Computed values

* Bi5SiY8 [#82]: r2SCAN+rVV10 energy above the convex hull 59 meV per atom, E_coh per atom 4.67 eV atom⁻¹, electronic DOS g(E_F) 0.48 per eV per atom, bare electronic specific heat coefficient γ 16.0 mJ/(mol K²), calculated density 7.45 g/cm3, energy of formation including the spin-orbit interaction -0.916 eV atom⁻¹
* C6H5O2N [#2]: r2SCAN+rVV10 Cv (T = 50 K) 31 J/(mol K), Cv (T = 100 K) 57 J/(mol K), Cv (T = 200 K) 92 J/(mol K), Cv (T = 298 K) 127 J/(mol K), Cv (T = 600 K) 217 J/(mol K), Cv (T = 1000 K) 277 J/(mol K); vs observed: heat capacity = 146 J/(mol K) (298.15 K, differential scanning calorimetry)
* Mo3Pt2Ta3 [#155]: PBEsol+DMFT Sommerfeld coefficient 19.224 mJ/(mol K²)
* Ba4CuAgAu2O8 [I4/mmm]: PBEsol+DMFT Sommerfeld coefficient 36.50 mJ/(mol K²)
* MnP-type PtGe [Pnma]: r2SCAN, quasi-harmonic to first order, at constant pressure, with the electrons' part, if any heat capacity at constant pressure at 300 K (r2SCAN) 49.4 J/(mol K)
* PdSn4-based alloy with site fractions of 1/4 Au on the Pd sublattice and 8/16 Pb on the Sn sublattice: r²SCAN volume change relative to the constituent elements -0.75 %, enthalpy of formation -0.1686 eV/atom, energy relative to competing phases 0.0458 eV/atom
* TiNb3Fe8 [R3m]: r²SCAN energy above the convex hull 10 meV per atom, E_coh per atom 5.17 eV atom⁻¹, electronic DOS g(E_F) 0.88 per eV per atom, bare electronic specific heat coefficient γ 24.8 mJ/(mol K²), calculated density 7.90 g/cm3
* Hf3O5 [#4]: PET-OMat, harmonic, at constant volume, on a structure that the potential relaxed and DFT didn't constant-volume heat capacity C_V at 298 K (MLIP, harmonic approximation) 156.0 J/(mol K)
* Y3Co3Sn [Cmcm]: PBEsol+DMFT Sommerfeld coefficient 25.802 mJ/(mol K²)
* Ni2RhSe6 [#12]: r2SCAN+rVV10 energy above the convex hull 16 meV per atom, E_coh per atom 3.93 eV atom⁻¹, electronic DOS g(E_F) 0.24 per eV per atom, bare electronic specific heat coefficient γ 5.13 mJ/(mol K²), calculated density 6.91 g/cm3
* NaAlP2S6 [Fdd2]: r²SCAN vibrational entropy at 50 K 23 J/(mol K), vibrational entropy at 100 K 76 J/(mol K), vibrational entropy at 200 K 177 J/(mol K), vibrational entropy at 298 K 255 J/(mol K), vibrational entropy at 600 K 414 J/(mol K), vibrational entropy at 1000 K 537 J/(mol K)
* CoFe2Se4 [#12], (010) face, 8.7 Å thin film: PBEsol+DMFT Sommerfeld coefficient 66.500 mJ/(mol K²)